Researchers measured IrSb3 (Im-3, Z = 8) and found that its conventional cell volume is 792.3 Å³. Researchers measured Hf(CuP)2 (P-3m1, 5 atoms per cell, powder) and found that its conventional cell volume is 76.99 Å³. When CsYZnTe3 (Cmcm, Z = 4, 153 K, diffraction) is measured, the conventional cell volume is 851.1 Å³. When RuS2 (pyrite, Pa-3, Z = 4, 298 K, X-ray diffraction) is measured, the conventional cell volume is 175.6 Å³. When HoNiIn (Fe2P type, P-62m, 9 atoms per cell) is measured, the conventional cell volume is 181.9 Å³. When H8C3SN2 (Pbca, 112 atoms per cell, 100 K, diffraction) is measured, the conventional cell volume is 1045 Å³. Researchers measured CuCSN (Pbca, 32 atoms per cell, diffraction) and found that its conventional cell volume is 529.1 Å³. When BaCaGa4O8 (Imm2, Z = 2, 293 K, diffraction) is measured, the conventional cell volume is 392.2 Å³. When Cu2ZnSiTe4 (stannite, I-42m, 16 atoms per cell, 300 K) is measured, the conventional cell volume is 420.7 Å³. When V3Sn (Pm-3n, Z = 2, diffraction) is measured, the conventional cell volume is 123.5 Å³. Researchers measured Pd2Sr (C15 Cu2Mg type, Fd-3m, Z = 8) and found that its conventional cell volume is 479.3 Å³. Researchers measured K4Si23 (Pm-3n, 54 atoms per cell, diffraction) and found that its conventional cell volume is 1093 Å³.